DFT results

When Ca₄Th₃UN₈ (space group R-3m) is calculated with r²SCAN, the E_hull is 38 meV per atom, the cohesive energy is 5.96 eV atom⁻¹, the total density of states (TDOS) at EF is 0.31 per eV per atom, the unenhanced Sommerfeld coefficient γ is 11.5 mJ/(mol K²), the calculated density is 7.67 g cm⁻³ and the E_form (SOC) is -1.603 eV atom⁻¹. When HT-TiPtGe (space group Pnma) is calculated with PBEsol+DMFT, the Sommerfeld coefficient γ is 1.074 mJ/(mol K²). We ran PBEsol+DMFT on MnCu4Al5 (space group P4/mmm) (-2.25% biaxial strain in the (100) plane, other dimensions held) and found that its Sommerfeld coefficient γ is 26.24 mJ/(mol K²). We ran r²SCAN on SrZnIn₂Sn (space group I4mm) and found that its E_hull is 10 meV per atom, its cohesive energy is 2.67 eV atom⁻¹, its total density of states (TDOS) at EF is 0.21 per eV per atom, its unenhanced Sommerfeld coefficient γ is 2.55 mJ/(mol K²), its calculated density is 6.26 g cm⁻³ and its E_form (SOC) is -0.403 eV atom⁻¹. When La3IrSn2 (space group Pnma) is calculated with r²SCAN, the E_hull is 0.0 meV per atom, the cohesive energy is 5.15 eV atom⁻¹, the total density of states (TDOS) at EF is 0.20 per eV per atom, the unenhanced Sommerfeld coefficient γ is 2.82 mJ/(mol K²), the calculated density is 7.78 g cm⁻³ and the E_form (SOC) is -0.906 eV atom⁻¹. When Sc₅MgIn₃ (space group P6₃/mcm) is calculated with r²SCAN, the E_hull is 0.0 meV per atom, the cohesive energy is 3.69 eV atom⁻¹, the total density of states (TDOS) at EF is 0.49 per eV per atom, the unenhanced Sommerfeld coefficient γ is 10.44 mJ/(mol K²) and the calculated density is 4.81 g cm⁻³. When ordered CaS₀.₅Te₀.₅ (space group R-3m) is calculated with PET-OMAD-S (machine-learned potential), the lowest zone-center optical phonon frequency (negative if imaginary) is 128.1 1/cm, the mean linear expansion coefficient α at 300 K is 15.25 10⁻⁶/K, the linear thermal expansion coefficient perpendicular to the c axis at 300 K is 14.78 10⁻⁶/K, the linear thermal expansion coefficient parallel to the c axis at 300 K is 16.20 10⁻⁶/K, the Grüneisen γ(300 K) is 1.503 and the Cp(300 K) is 48.32 J/(mol K). When CeTiGe (space group P4/nmm) is calculated with r²SCAN, the E_hull is 20 meV per atom, the cohesive energy is 4.88 eV atom⁻¹, the total density of states (TDOS) at EF is 1.13 per eV per atom, the unenhanced Sommerfeld coefficient γ is 7.95 mJ/(mol K²) and the calculated density is 6.35 g cm⁻³. In experiments on it, the Sommerfeld coefficient is 300 mJ/(mol K²) (roughly, below 10 K, from the specific heat).